Researchers measured CeNiC2 (orthorhombic Amm2, Amm2, Z = 2, 293 K, single crystal XRD) and found that its unit cell volume is 108.5 Å³, or 13.56 Å³ per atom.

When SrCd2Sb2 (P-3m1, 5 atoms per cell, diffraction) is measured, the unit cell volume is 150.2 Å³, or 30.04 Å³ per atom.

When Li2NiO2 (Immm, Z = 2, diffraction) is measured, the unit cell volume is 93.89 Å³, or 9.39 Å³ per atom.

Researchers measured C3H (Cmc21, 128 atoms per cell, 156 K, diffraction) and found that its unit cell volume is 1642 Å³, or 12.82 Å³ per atom.